Measurements on unstrained ZnS (P63mc) find a volume of 19.81 Å³/atom (diffraction). Within GGA-PBEsol, hexagonal ZnS (-0.8% isotropic strain within the (0001) plane) is found to have a volume of 19.0 Å³/atom.
Within HSE, rhombohedral RbNa2ScF6 (space group R3c, #161) is found to have a calculated band gap of 8.89 eV.